1. Y$_3$Sc in P$\bar{6}$m2, No. 187: r2SCAN meta-GGA unscreened plasma energy of free electrons 2.64 eV, least unscreened plasma energy over polarisations 2.58 eV, lowest plasmon 12.00 eV, sunlight absorbed by an opaque piece 45 %, daylight through a 10 nm film 26 %, width of hyperbolic range 0.00 eV
2. Sc3IrC4 in Immm: r2SCAN + SOC (remark: The undoped crystal's own electrons and holes change the coefficient by 10 μV/K or more up to 10²¹ per cm³ at 300 K, up to 10²¹ at 600 K and up to 10²¹ at 900 K, and the second set's often at heavier doping and lower temperature too. Those values hang on the overlap, and on giving electrons and holes the same relaxation time. r2SCAN can close a real gap) undoped Seebeck coefficient (c, 300 K) 5 μV/K, undoped Seebeck coefficient (c, 600 K) 9 μV/K, undoped Seebeck coefficient (c, 900 K) 14 μV/K
3. LaPd$_4$CuSb$_2$ in R$\bar{3}$m, No. 166: r2SCAN meta-GGA field gradient Vzz (La) -1.63 ×10²¹ V/m², field gradient's asymmetry (La) 0.00, quadrupole coupling size (La) 8.10 MHz, highest NQR line (La) 1.74 MHz, field gradient Vzz (Cu) 0.12 ×10²¹ V/m², field gradient's asymmetry (Cu) 0.00
4. BaCaMgIn in F-43m: r2SCAN meta-GGA nearest neighbours (Ba–In) 3.55 Å, nearest neighbours (Ba–Mg) 3.55 Å, nearest neighbours (Ca–Mg) 3.55 Å
5. MgSi(BO$_3$)$_2$ in R$\bar{3}$, No. 148: r2SCAN meta-GGA nearest neighbours (B–O) 1.38 Å, nearest neighbours (Si–O) 1.79 Å, nearest neighbours (Mg–O) 2.12 Å
6. NaBaAlS$_3$ in Pnma, No. 62: r2SCAN meta-GGA electrons per atom (filled shells, Ba 5p) 6.0, band centre from the valence band top (filled shells, Ba 5p) -12.03 eV, electrons per atom (filled shells, Al 3p) 1.7, electrons per atom (filled shells, S 3p) 5.1, band centre from the valence band top (filled shells, S 3p) -1.76 eV
7. γ-Cu$_3$SbS$_3$: r2SCAN meta-GGA (remark: without LO-TO splitting) highest zone-center phonon frequency 347 cm-1
8. Ba$_3$AsN in P6$_3$/mmc, No. 194: r2SCAN + SOC (remark: The undoped crystal's own electrons and holes change the coefficient by 10 μV/K or more up to 10¹⁸ per cm³ at 900 K, and the second set's often at heavier doping and lower temperature too. Those values hang on the gap, and on giving electrons and holes the same relaxation time. r2SCAN usually makes a gap too narrow. HSE06 gives these bands a gap of 1.40 eV) undoped Seebeck coefficient (600 K) -3 μV/K, undoped Seebeck coefficient (900 K) -90 μV/K
9. NiSO$_4$ in Cmcm, No. 63: DFT-LDA volume 10 Å³/atom; vs lab value: volume = 10.68 Å³/atom (diffraction)
10. orthorhombic W$_2$C (101)/triclinic Fe$_3$Al$_2$Si$_3$ (001) interface: r2SCAN+rVV10 (remark: this method failed a lab check: work of separation) work of separation 4.71 J/m²
11. BaMg$_4$Ag$_2$ in P4$_2$/mnm, No. 136: r2SCAN meta-GGA absorption of a small sphere in water (400 to 700 nm) 18 μm²/μm³, absorption of a small sphere in water (700 to 1350 nm) 4.2 μm²/μm³
12. Cs2KErF6 in I4/m: r2SCAN meta-GGA electron density of states mass 0.48 m_e, effective density of conduction states at 300 K 8.3e+18 per cm³, distance to the next conduction band 1.07 eV, hole mass 23 m_e, hole density of states mass 26 m_e, effective density of valence states at 300 K 3.3e+21 per cm³
13. Au$_5$Ge$_2$Te$_7$ in C2, No. 5: r2SCAN+rVV10 mean Bader basin volume (Au) 28.6 Å³, mean Bader basin volume (Ge) 21.9 Å³, mean Bader basin volume (Te) 32.9 Å³
14. GdYCu2O2Te2 in P4mm: r2SCAN meta-GGA mean electron effective mass 2.00 m_e
15. ScGaBr$_4$ in C2/m, No. 12: r2SCAN+rVV10 electron mass within layers 1.2 m_e, electron density of states mass 8.5 m_e, effective density of conduction states at 300 K 6.2e+20 per cm³, distance to the next conduction band 0.74 eV, hole mass 0.60 m_e, hole mass within layers 0.45 m_e
16. RbNaAgSbSe$_4$ in I$\bar{4}$, No. 82: r2SCAN+rVV10 net magnetic moment 0.0 μB/atom